compound; symmetry; system; method; remark; result; expt.
monoclinic InTaO4; -; +1% strain applied along the [010] axis; HSE06+BSE; -; "lowest direct exciton binding energy 0.529 eV; energy of the first bright exciton 5.024 eV; n at 589 nm including e–h interaction 2.233"; -
FrCuFeF6; P1; -; r2SCAN+U; -; ΔE_f -2.51 eV per atom; -
antifluorite Li2Te; -; -; GGA-PBEsol; -; unit cell dimension a 6.445 Å; a = 6.5 Å (fluorite, X-ray diffraction)
tetragonal Sr2Au2Bi; P4/mbm; -; r2SCAN+rVV10; -; density of states at the Fermi level 0.42 per eV per atom; -
monoclinic At2I; C2; -; r2SCAN+D3(BJ); doubtful; "direction-averaged optical dielectric constant 10.07; n_∞ (orientational average) 3.173"; -
hexagonal TiCr2AlC2; P6_3/mmc; under 5 GPa; r²SCAN; doubtful; atomic volume 11.0 A^3/atom; -
trigonal BaTiSe3; P3m1; point defect As_Se (9-fold site), As doping level: 16.7%; GGA-PBEsol; -; calculated HOMO-LUMO energy gap ΔE_HL 0.000 eV; -
LaScCu2; R-3m; -; r²SCAN; -; "V_zz at the La nucleus -1.12 ×10²¹ V/m²; asymmetry parameter of the electric field gradient at La 0.00; abs(C_Q) for La 5.60 MHz; frequency of the uppermost La NQR line 1.20 MHz; V_zz at the Sc nucleus 7.97 ×10²¹ V/m²; asymmetry parameter of the electric field gradient at Sc 0.00"; -
ZrSi2(010) on top of BaMoO3(100); -; -; r2SCAN+rVV10; -; "separation work 3.05 J m⁻²; minimum atom–atom distance between film and substrate 2.11 Å"; -
monoclinic K3Y2HfS6; C2/m; -; r²SCAN; -; "mean Bader charge on potassium atoms 0.80 e; mean Bader charge on yttrium atoms 1.96 e; mean Bader charge on hafnium atoms 2.17 e; mean Bader charge on sulfur atoms -1.41 e"; -
InAs; Pbam; temperature: 300, grain: 50; r2SCAN+rVV10; -; "κ_ph ∥ c (300 K, BTE, r2SCAN) 11.79 W/m·K; κ_L/κ_L,bulk for 50 nm grains at 300 K (r2SCAN+vdW) 36 %"; InAs (cubic, F-43m): thermal conductivity = 27.3 W/(m K) (300 K)
monoclinic Zr2NiGa3; Cm; -; r²SCAN; -; "r2SCAN resistivity of a square wire of width 8 nm at 300 K, including any spin-orbit correction 56.4 μΩ-cm; τ_Drude (300 K, r2SCAN, SOC-corrected where applicable) 10.9 fs; phonon-limited electrical resistivity at 77 K from the Ziman formula 6.79 μΩ-cm; plasma frequency (r2SCAN, with any SOC correction) 3.29 eV; (1/ρ)(dρ/dT) of the phonon-limited resistivity at 300 K in r2SCAN with any SOC correction 0.358 % per K; maximum-to-minimum directional resistivity ratio from r2SCAN with any spin-orbit coupling correction 1.74"; -
tetragonal KAlO2; I-42d; -; r2SCAN+rVV10; -; atomic volume 14.2 A^3/atom; KAlO2 (Pbca): volume = 14.35 Å³/atom (diffraction)
orthorhombic SmCrO3; -; (100)-oriented surface, on: cation; r2SCAN+U; with the H2O and NH3 split; ΔΔE_ads(H2O − NH3) at a metal/metalloid ion site -0.52 eV; -
GaAs; -; N_As–Mg_Ga center; HSE; -; association energy for (Mg_Ga–N_As)′ formed from Mg_Ga′ + N_As× (energy cost of separating the pair) 0.85 eV; -
tetragonal Au2ZnSiTe4; I-42m; -; HSE; -; calculated band-gap energy 0.29 eV; -
tetragonal ZrZn2Sb; I-4m2; -; r²SCAN; -; "elastic modulus c11 158 GPa; elastic modulus c12 90.3 GPa; elastic modulus c13 53.9 GPa; elastic modulus c33 194 GPa; elastic modulus c44 69.6 GPa; elastic modulus c66 98.5 GPa"; -
monoclinic tridymite (SiO2); Cc; -; r²SCAN; -; "electron effective mass m_n* (density of states) 0.55 mₑ; effective density of states for electrons at T = 300 K 1e+19 cm⁻³; splitting between the lowest and second-lowest conduction bands 0.07 eV; hole effective mass 6.2 mₑ; density-of-states mass m_d* for holes 4.4 mₑ; N_V (300 K) 2.3e+20 cm⁻³"; -
SO2; P21; -; rev-vdW-DF2; -; calculated band-gap energy 2.37 eV; -
monoclinic BaCoO3; C2; -; r2SCAN+U; -; "hole effective mass at 7° from the a axis 3.0 mₑ; b-axis hole effective mass 5.5 mₑ; m* of holes at 7° from the normal to (001) 11 mₑ"; -
VW3CN3; P3m1; neutral W vacancy (site 1 of 3), 32-atom cell; r²SCAN; -; "mean radial displacement of the defect's first coordination shell (positive outward) 0.055 Å; maximum displacement of a host atom from its unrelaxed position 0.101 Å"; -
orthorhombic ZrRhSi; Pnma; -; r²SCAN; -; resistivity ρ at 300 K 74.0 μΩ-cm; -
NbMo6; R-3; (10-10) surface, 6.8 Å film; HSE; doubtful: it includes the strain energy of another functional's geometry; surface energy 3.44 J m⁻²; -
tetragonal BaSrAg2Se2F2; P4mm; absolute temperature 300 K; r²SCAN; -; "upper cut-off frequency enclosing 50% of the integrated spectral thermal conductivity κ(ω) for 100 nm grains 70 cm-1; upper cut-off frequency enclosing 90% of the integrated spectral thermal conductivity κ(ω) for 100 nm grains 251 cm-1"; -
triclinic K4Nb2Si8O23; P-1; -; r²SCAN; -; "high-frequency dielectric constant ε_∞ 2.63; ε_ion 5.55; index of refraction 1.62; optical anisotropy Δn 0.029; reflectance in the transparent region below the gap 0.056; electronic polarisability 45.1 Å³ per formula unit"; -
monoclinic Ag2Al2TeSe3; C2; -; r2SCAN + spin-orbit coupling; -; "intrinsic conductivity normalised by the scattering time τ along the axis of highest σ at 900 K 0.00024 ×10¹⁸ per Ω m s; undoped electrical conductivity normalised by relaxation time τ (second principal axis, 900 K) 0.00022 ×10¹⁸ per Ω m s; electrical conductivity divided by relaxation time (undoped, third-best conducting axis, 900 K) 0.00022 ×10¹⁸ per Ω m s"; -
triclinic BaSb2F12; P-1; absolute temperature 300 K; r2SCAN+rVV10; -; "upper cut-off frequency enclosing 50% of the integrated spectral thermal conductivity κ(ω) for 100 nm grains 47 cm-1; upper cut-off frequency enclosing 90% of the integrated spectral thermal conductivity κ(ω) for 100 nm grains 275 cm-1"; -
orthorhombic Sr4RhNbO8; Cmmm; electron transport; r2SCAN + spin-orbit coupling; -; "thermopower at 900 K for a doping level of 1e+18 cm⁻³ -597 μV K⁻¹; thermopower at 900 K for a doping level of 1e+19 cm⁻³ -398 μV K⁻¹; thermopower at 900 K for a doping level of 1e+20 cm⁻³ -202 μV K⁻¹; thermopower at 900 K for a doping level of 1e+21 cm⁻³ -55 μV K⁻¹"; -
orthorhombic Lu2ZrO5; Cmcm; point defect Nb_Zr; DD-RSH-CAM; -; "trap level E_t − E_v (0/+1) 4.91 eV; trap depth E_c − E_t (0/+1) 2.45 eV; trap level E_t − E_v (-1/0) 5.92 eV; trap depth E_c − E_t (-1/0) 1.44 eV; trap level E_t − E_v (-3/-1) 7.24 eV; trap depth E_c − E_t (-3/-1) 0.12 eV"; -
monoclinic Bi2WO4(TeO3)2; C2/c; point defect V_O, 8f (0.0, 0.1, 0.9), growth conditions giving the lowest defect formation energy; r2SCAN+rVV10 with HSE06 band edges; -; "energy of formation for net charge +2 with the electron chemical potential at the VBM -2.64 eV; energy of formation for net charge +1 with the electron chemical potential at the VBM -0.39 eV; energy of formation for net charge 0 with the electron chemical potential at the VBM 1.42 eV; energy of formation for net charge -1 with the electron chemical potential at the VBM 6.10 eV; energy of formation for net charge -2 with the electron chemical potential at the VBM 9.44 eV"; -
triclinic RbY(SeO3)Cl2; P-1; -; r²SCAN; -; "V_zz at the Rb nucleus 3.74 ×10²¹ V/m²; asymmetry parameter of the electric field gradient at Rb 0.77; abs(C_Q) for Rb 12.1 MHz; frequency of the uppermost Rb NQR line 6.60 MHz; V_zz at the Y nucleus 4.96 ×10²¹ V/m²; asymmetry parameter of the electric field gradient at Y 0.55"; -
MgAs2; I4122; -; SCAN; -; atomic volume 24.1 A^3/atom; -